DFT results

Task: estimate the PET-OMAD-S (machine-learned potential) result for rhombohedral MoRu [R3̄m].
Answer: volume per atom 14.4 Å³ per atom

Q: What does Boltzmann transport with scattering in proportion to the density of states (r2SCAN's bands fitted to HSE06's, with spin-orbit coupling) give for rhombohedral Ag₃K₂CsAs₂ [R3̄m] (temperature: 600, bands: hse06, doping: 20)?
A: The n-type Seebeck coefficient S (n = 10²⁰ cm⁻³, T = 600 K, scattering rate ∝ DOS) is -24 uV/K and the thermopower at p = 10²⁰ cm⁻³ and T = 600 K with a scattering rate proportional to the density of states is 99 uV/K.

Task: estimate the phonons alone in PBEsol, at 300 K result for D023-Ga₃Zr.
Answer: electron mean free path at 300 K 15.7 nm

Task: estimate the MACE-MPA-0 (machine-learned potential) result for tetragonal BiCdFeSr [I4/mmm].
Answer: wavenumber of the lowest-lying optical phonon at the Brillouin zone centre (negative if imaginary) -52.91 cm-1

Q: What does r²SCAN give for tetragonal Ga₄MoLi₂ [I4/mmm]?
A: The net spin moment is 0.00 μB per atom.

Q: What does r²SCAN give for monoclinic Cu₂RbF₇ [P2/c]?
A: The net spin moment is 0.00 μB per atom.

Q: What does GGA-PBEsol give for trigonal ZrHfBa₂Se₆ [P3̄m1]?
A: The lattice constant a is 7.084 angstrom, the lattice parameter c is 6.275 angstrom, the density is 6.199 g/cm³ and the average nearest-neighbour interatomic distance is 2.829 angstrom.

Task: estimate the r2SCAN+D3(BJ) result for rhombohedral Al₃Ba₃SiGe₂H₃ [R3].
Answer: average electron effective mass 0.26 m_e

Task: estimate the r2SCAN+rVV10 result for cubic TcAcN₃ [Pm3̄m].
Answer: net spin moment 0.00 μB per atom

Q: What does r2SCAN, from the Fermi surface give for L12 PtFe₃ [Pm3̄m]?
A: The ⟨ħω_p⟩ is 6.18 eV.

In experiments on SnF2 (monoclinic, C2/c), the formation enthalpy is -649 kJ/mol.
Q: What does r2SCAN+rVV10 give for SnF2 [Pbcn]?
A: The formation enthalpy is -2.45 eV per atom.

Measurements on GaP0.5As0.5 (alloy, F-43m) find a band gap of 2.05 eV.
Task: estimate the MS2 result for CuAu-ordered Ga₂AsP [P4̄m2].
Answer: computed Eg 1.48 eV

Q: What does r2SCAN+U give for Fe13Mo3O24 [P-3m1]?
A: The density is 5.18 g/cm³ and the signed distance to the hull of all other phases (positive above) is 57 meV per atom.

In the lab, SiC (cubic, F-43m) at ambient pressure shows a smallest direct gap of 6.0 eV (300 K).
Task: estimate the rSCAN result for 2H-SiC [P63mc] (at 3 GPa).
Answer: computed Eg^dir 4.465 eV

Q: What does HSE give for rhombohedral AlTlO₂ [R3̄c]?
A: The computed minimum direct energy gap is 3.67 eV.

Measurements on ThSiTe (tetragonal) find a density of 8.07 g/cm³ (powder, calculated from X-ray cell).
Task: estimate the r²SCAN result for tetragonal ThSiTe [I4/mmm].
Answer: density 7.97 g/cm³, cohesive energy 5.30 eV per atom and electronic density of states at the Fermi level N(EF) 0.20 per eV per atom

Task: estimate the r²SCAN result for half-Heusler ScNiSb [F-43m] (at 10 GPa).
Answer: mh* (harmonic average over directions) 0.342 m_e

Q: What does r2SCAN+U give for Ag6V2F9 [C2/c]?
A: The density is 6.40 g/cm³, the signed distance to the hull of all other phases (positive above) is 35 meV per atom and the electronic density of states at the Fermi level N(EF) is 0.22 per eV per atom.

Q: What does GGA-PBEsol give for tetragonal ZnMg₂O₃ [I4/mmm]?
A: The average electron effective mass is 0.29 m_e.

Task: estimate the r2SCAN, Reuss's bound at 300 K result for hexagonal NbKS₂ [P6₃/mmc].
Answer: r2SCAN Reuss-averaged bulk modulus at 300 K 74 GPa

Q: What does HSE give for cubic TaBa₂TlO₆ [Fm3̄m]?
A: The volume per atom is 14.9 Å³ per atom.

Task: estimate the r²SCAN result for monoclinic Al₄Ga₂O₉ [C2/c] (temperature: 300, carriers: holes, doping: 19).
Answer: deformation potential constant for holes 1.8 eV, ε∞ (AMSET input) 3.4, DC dielectric constant specified in the AMSET settings 11.4, effective POP energy 89 meV and longitudinal (P-wave) modulus fed into AMSET 437 GPa

Task: estimate the r²SCAN result for LaBi2TaO7 [Imma].
Answer: high-frequency dielectric constant ε∞ (r2SCAN) 5.83

In the lab, LuS (Fm-3m) shows a volume of 18.82 Å³/atom (diffraction).
Q: What does GGA-PBE give for rock-salt LuS [Fm3̄m]?
A: The volume per atom is 19.4 Å³ per atom.

Q: What does rev-vdW-DF2 give for SnGeSb8Se14 [P2/m]?
A: The avg. 1NN shell distance (Se site) is 2.914 angstrom.

Task: estimate the HSE result for tetragonal Mn₂NaSbTe [I4₁md].
Answer: max. atomic moment 4.42 Bohr magnetons, saturation magnetisation μ_0M_s 0.00 T and magnetic energy difference ΔE = E_other − EFM (lowest-energy other order) -239 meV per magnetic atom

In experiments on GaP (F-43m) at ambient pressure, the smallest direct gap is 2.74 eV.
Task: estimate the vdW-DF2 result for cubic GaP (external pressure of 0.5 GPa).
Answer: computed Eg^dir 1.895 eV

Task: estimate the GGA-PBEsol result for tetragonal AlSc₃N₄ [I4/mmm] (ε_biax = +1% in the (001) plane, all other strains zero).
Answer: wavenumber of the lowest-lying optical phonon at the Brillouin zone centre (negative if imaginary) -73.15 cm-1

Experimentally, unstrained SrS (NaCl type, Fm-3m) has a density of 3.7 g/cm³.
Task: estimate the GGA-PBEsol result for rock-salt SrS [Fm3̄m] (+3.6% (001) biaxial strain).
Answer: density 3.521 g/cm³, average nearest-neighbour interatomic distance 2.953 angstrom, min. S–1NN distance 2.953 angstrom, maximum distance from S to its first-shell neighbors 3.092 angstrom and εzz (z normal to the (001) plane) -1.046 %

Q: What does r2SCAN+U give for tetragonal Ni₃Mg₄O₈ [I4/mmm]?
A: The net spin moment is 0.00 μB per atom.

Task: estimate the GGA-PBE result for TmNbO4 [C2/c].
Answer: density 7.39 g/cm³ and signed distance to the hull of all other phases (positive above) -74 meV per atom

Task: estimate the MACE-MPA-0+D3(BJ) (machine-learned potential) result for a two-dimensional structure of monoclinic MoWS₂Se₂ [Cm] (number of layers: 1).
Answer: cleavage energy Ecl 0.51 J/m²